{"formula": "bromellite (BeO)", "case": "(0001)-plane biaxial strain: -0.5%", "observed": "unstrained BeO (P63mc): band gap 10.6 eV", "xc": "GGA-PBEsol", "calculated bandgap energy [eV]": 7.62}
{"formula": "ordered Ge0.4Si0.6C", "sg": "R3m", "xc": "GGA-PBE", "formation energy [eV per atom]": 0.05}
{"formula": "cubic OSZr", "observed": "volume 15.40 Å³/atom (diffraction)", "xc": "r²SCAN", "volume [Å3/atom]": 15.6}
{"formula": "ordered Ge0.5Si0.5O2", "sg": "I-4", "case": "at a (001) biaxial strain of +2.25%", "xc": "r²SCAN", "calculated width of the largest electronic gap close to EF [eV]": 5.256, "calculated gap between the highest occupied and lowest unoccupied levels [eV]": 5.256}
{"formula": "Co5Pt", "sg": "R32", "case": "transition: Curie", "xc": "PBE linear response, mean field", "mean-field TC from linear-response exchange parameters [K]": 1861}
{"formula": "C15 LaOs2", "xc": "r²SCAN", "crystal density [g/cm^3]": 14.97, "cohesive energy [eV per atom]": 6.75, "total DOS at the Fermi energy [per eV per atom]": 1.072}
{"formula": "calcite-type NNaO3", "observed": "a = 5.07, c = 16.829 Å (soda niter (calcite type), 298 K, X-ray diffraction), density 2.261 g/cm³ (soda-niter)", "xc": "GGA-PBEsol", "lattice parameter along the a axis [Å]": 5.113, "unit-cell parameter c [Å]": 16.44, "crystal density [g/cm^3]": 2.275, "average nearest-neighbour interatomic distance [Å]": 1.488}
{"formula": "wurtzite InP", "sg": "P63mc", "case": "substitutional Ge impurity at the In site, 1 out of 18", "observed": "InP (P63mc): band gap 1.42 eV (nanostructure, 300 K, photoluminescence)", "xc": "r²SCAN", "calculated width of the largest electronic gap close to EF [eV]": 0.662, "calculated gap between the highest occupied and lowest unoccupied levels [eV]": 0.000}
{"formula": "N3Rb", "sg": "P4/mmm", "case": "external pressure of 12 GPa", "xc": "SCAN", "remark": "doubtful", "hole effective mass (harmonic mean over directions) [m₀]": 1.491}
{"formula": "LiO9ReV2", "sg": "P4/n", "case": "compare: mixture", "xc": "PBEsol against the same mixture", "energy above the competing phase assemblage at the GGA-PBEsol level [meV/atom]": 35}
{"formula": "BaS3Th", "sg": "Cmcm", "xc": "HSE", "volume [Å3/atom]": 28.8}
{"formula": "AuSb3", "sg": "Im-3m", "xc": "r2SCAN+rVV10", "formation energy [eV per atom]": 0.06}
{"formula": "NbP", "sg": "I41md", "xc": "DFT-LDA", "volume [Å3/atom]": 15.3}
{"formula": "AlIn5Sb6", "sg": "P3m1", "case": "in the Ga5AlSb6 lattice", "xc": "HSE", "calculated minimum vertical band gap [eV]": 1.287}
{"formula": "ClI2In3", "sg": "Cmcm", "xc": "r2SCAN+rVV10", "formation energy [eV per atom]": -0.67}
{"formula": "CuLi2P3Sr3", "sg": "P-62m", "xc": "r2SCAN+rVV10", "crystal density [g/cm^3]": 3.69, "energy relative to the most stable decomposition products [meV/atom]": 79, "cohesive energy [eV per atom]": 3.67}
{"formula": "CaPaP2", "sg": "Fd-3m", "xc": "r²SCAN", "maximum on-site magnetic moment [μ_B]": 0.37, "μ_0M_s [T]": 0.06, "spin polarization ratio at the Fermi energy (absolute value) [%]": 32, "energy change from FM to the most stable non-FM ordering [meV per magnetic atom]": 7}
{"formula": "ordered Ta0.5Nb0.5S4", "sg": "Cc", "xc": "r²SCAN", "volume [Å3/atom]": 24.3}
{"formula": "CuK3Mn2Te4", "sg": "Cm", "xc": "r²SCAN", "crystal density [g/cm^3]": 3.95, "energy relative to the most stable decomposition products [meV/atom]": 93, "cohesive energy [eV per atom]": 3.02}
{"formula": "CaHNbO4", "sg": "Cm", "xc": "r²SCAN", "crystal density [g/cm^3]": 3.69, "energy relative to the most stable decomposition products [meV/atom]": 38, "cohesive energy [eV per atom]": 5.87}
{"formula": "Fe2O4V", "sg": "Pmma", "xc": "r²SCAN", "volume [Å3/atom]": 10.6}
{"formula": "GeO3Ti", "sg": "R-3", "xc": "rev-vdW-DF2", "crystal density [g/cm^3]": 3.94, "energy relative to the most stable decomposition products [meV/atom]": 43}
{"formula": "defect chalcopyrite Al2HgS4", "xc": "HSEsol", "formation energy [eV per atom]": -0.97}
{"formula": "antifluorite Be2C", "xc": "GLLB-SC", "calculated bandgap energy [eV]": 2.00}